First-principles data

With r²SCAN, we obtain for hexagonal BaPt₅ (P6/mmm) a worst-axis ρ_0λ of 17.2 ×10⁻¹⁶ Ω m².
Calculations on hexagonal Nb₄InGeC₂ (P6̄m2) with r²SCAN yield an average atomic basin volume of niobium from Bader analysis of 13.7 Å³, an average atomic basin volume of indium from Bader analysis of 23.4 Å³, an average atomic basin volume of germanium from Bader analysis of 19.5 Å³ and an average atomic basin volume of carbon from Bader analysis of 11.5 Å³.
With r2SCAN+rVV10, we obtain for monoclinic K₂LaPuS₄ (P2/m) a principal component of the electric field gradient at the lanthanum site of 6.36 ×10²¹ V/m², a η_Q(La) of 0.19, a La quadrupolar coupling constant C_Q (absolute value) of 31.7 MHz and a highest pure quadrupole resonance frequency of lanthanum of 6.76 MHz.
Calculations on a neutral O interstitial in MgCu6O8 (Fm-3m) (30-atom cell) with HSE yield a N(E) within ~0.4 eV of E_F of 0.347 states/eV per atom.
Calculations on K4Ru2OCl10 (I4/mmm) with HSE yield an electronic dielectric constant of 3.73, a refractive index (RI) of 1.93, an optical birefringence of 0.486, a below-gap reflectance of 0.101 and a high-frequency polarizability α_∞ of 47.6 Å³ per formula unit.
Calculations on trigonal SrMgCu₂Ge₂ (P3̄m1) with r²SCAN yield an enthalpy of formation of -0.37 eV/atom.
Calculations on Al substituting for Si (next to 6 Ni and 2 Si) in Ni4GeSi3 (Cmc21) (16.7% Al) with r²SCAN yield a N(E) within ~0.4 eV of E_F of 0.256 states/eV per atom.
Calculations on triclinic K₂Ni₂USe₄ (P1̄) with r²SCAN yield a Bader partial charge averaged over K sites of 0.80 e, a Bader partial charge averaged over Ni sites of 0.35 e, a Bader partial charge averaged over U sites of 1.89 e and a Bader partial charge averaged over Se sites of -1.05 e.
With r²SCAN, we obtain for neutral V_Al (7-fold site) in orthorhombic SrCu₂Al₃ (Cmcm) (calculated in a cell of 24 atoms) an avg. 1NN radial relaxation around the defect (+ outward, − inward) of -0.001 Å and a largest atomic shift in the host crystal of 0.157 Å.
With r2SCAN+rVV10, we obtain for AlP3N3Cl9 (Pmn21) a ΔE_hull of 16 meV/atom, a cohesion energy of 3.57 eV/atom and a ρ of 2.14 g cm⁻³.
Calculations on fluorite cadmium fluoride (Fm3̄m) with vdW-DF-cx yield an aggregate shear modulus of 30.5 GPa, a tensile modulus (isotropic) of 83.4 GPa, a Poisson coefficient ν in the isotropic approximation of 0.367, a C11 of 178 GPa, a C12 of 67.6 GPa and a C13 of 67.6 GPa. Measurements on it find a shear modulus of 32.62 GPa (fluorite, 295 K, Hill average of single-crystal constants, ultrasonic pulse), a Poisson's ratio of 0.358 (fluorite, 295 K, Hill average of single-crystal constants, ultrasonic pulse), a C11 of 182.7 GPa and a C12 of 68 GPa (fluorite, single crystal, 300 K, ultrasonic).
With r²SCAN, we obtain for hexagonal La₃CdAlS₇ (P6₃) a shear modulus of 27.9 GPa, a Young's modulus of 72.1 GPa, a ν of 0.29, a ρ of 4.59 g cm⁻³, a hydrostatic bulk modulus of 56.3 GPa and a universal anisotropy index A^U of 0.96.
With MACE-MPA-0 (machine-learned potential), we obtain for tetragonal TaAg₅Zn₄ (P4/mmm) a C44 of 43.81 GPa, a ν_H of 0.359, a longitudinal acoustic velocity (polycrystalline average) of 3.557 km s⁻¹, an aggregate shear-wave velocity V_S of 1.669 km s⁻¹ and a Debye temperature from elastic constants of 220.5 K.
Calculations on monoclinic Na₂SrNpTe₄ (P2/m) with r2SCAN+rVV10 yield an average atomic basin volume of sodium from Bader analysis of 10.4 Å³, an average atomic basin volume of strontium from Bader analysis of 19.9 Å³, an average atomic basin volume of neptunium from Bader analysis of 22.8 Å³ and an average atomic basin volume of tellurium from Bader analysis of 50.5 Å³.
With r2SCAN + SOC, we obtain for α-tantalum hemicarbide (remark: The undoped crystal's own electrons and holes change the coefficient by 10 μV/K or more up to 10²¹ per cm³ at 300 K, up to 10²¹ at 600 K and up to 10²¹ at 900 K, and the second set's often at heavier doping and lower temperature too. Those values, of which some even have their sign reversed, hang on the overlap, and on giving electrons and holes the same relaxation time. r2SCAN can close a real gap. HSE06 gives these bands no gap) an intrinsic a-axis thermopower at room temperature of -27 μV K⁻¹, an intrinsic a-axis thermopower at 600 K of -51 μV K⁻¹, an intrinsic a-axis thermopower at 900 K of -67 μV K⁻¹, a S_c (undoped, 300 K) of -26 μV K⁻¹, a S_c (undoped, 600 K) of -50 μV K⁻¹ and a S_c (undoped, 900 K) of -67 μV K⁻¹.
With HSE06+D3, we obtain for chalcostibite-type copper antimony diselenide an enthalpy of formation of -0.26 eV/atom. In the lab, it shows a formation enthalpy of -98.49 kJ/mol, or -0.2552 eV/atom (powder, 298 K, EMF).
Calculations on CaCu5-type LaCu₅ (P6/mmm) with r²SCAN yield a color coordinate L* of 77, a colour parameter a* of 4, a CIE b* of 5 and a C* (CIELAB color) of 6.
With r2SCAN+rVV10, we obtain for orthorhombic KNa₂AgCl₄ (Cmcm) a ΔE_hull of 47 meV/atom, a cohesion energy of 3.22 eV/atom and a ρ of 2.83 g cm⁻³.
Calculations on Fe5AsN4 (I-4) with r2SCAN+rVV10 yield a largest local moment of 3.03 μ_B, a net magnetization of 0.00 T, an abs((N_↑ − N_↓)/(N_↑ + N_↓)) at E_F of 0.00 % and a lowest energy among non-FM spin configurations, referenced to FM of -196 meV per magnetic atom.
With r²SCAN, we obtain for monoclinic Cs₄Pa₃Ge₄O₁₇ (C2/m) a net magnetization of 0.022 T and a P(E_F) of 100 %.
Calculations on the (100) surface of tetragonal zirconium silicate (I4₁/amd) (outermost layer O, subsurface ZrSiO₂) with r²SCAN yield a calculated band gap at the surface of 4.70 eV.
With r²SCAN, we obtain for cubic Al₈BiAs₇ (F4̄3m) a largest eigenvalue of κ_lat (r2SCAN, phonon BTE, T = 300 K) of 37.71 W/m-K and a lattice thermal conductivity enhancement on isotopic purification at room temperature (r2SCAN) of 0 %.
With r²SCAN, we obtain for cubic YP₂O₇ (Pa3̄) a normalized volume derivative of the magnetic moment, (V/M)(dM/dV) of 0.14 and a hydrostatic bulk modulus of 91.4 GPa.
With r²SCAN, we obtain for monoclinic Pd₅Cu₂Au₅ (C2/m) a color coordinate L* of 81, a colour parameter a* of 1, a CIE b* of 6 and a C* (CIELAB color) of 6.